Q: What does HSE give for B5P2As2Sb (Imm2)?
A: The calculated min. direct gap is 1.295 eV.

Task: estimate the HSE result for LiCa₂AgBr₆ (R3).
Answer: calculated min. direct gap 4.617 eV

Task: estimate the DFT-LDA result for Na₃TaSe₄ (I-42m).
Answer: calculated min. direct gap 2.398 eV

Q: What does N12 give for CaBiSe2Br (C2/m) (-1.5% biaxial strain in the (001) plane)?
A: The calculated min. direct gap is 1.919 eV.

Task: estimate the rev-vdW-DF2 result for ordered Ga₀.₇₅Al₀.₂₅Se₀.₇₅S₀.₂₅ (P3m1) ((0001) biaxial strain, ε = +0.75%).
Answer: calculated min. direct gap 0.857 eV

Q: What does sX-LDA give for AlIn3Br12 (C2) (+2.4% biaxial strain in the (100) plane, other dimensions held)?
A: The calculated min. direct gap is 3.455 eV.

Task: estimate the DD-r²SCANH result for Rb₅AgO₂Se (P4/mmm) (keeping the Rb₅AgO₂Te lattice).
Answer: calculated min. direct gap 3.613 eV

Q: What does HSE06+D3 give for trigonal selenium (+1.5% strain applied along the [1-100] axis)?
A: The calculated min. direct gap is 2.419 eV.
When unstrained Se (P3221) is measured, the smallest direct gap is 1.95 eV (at an unstated temperature).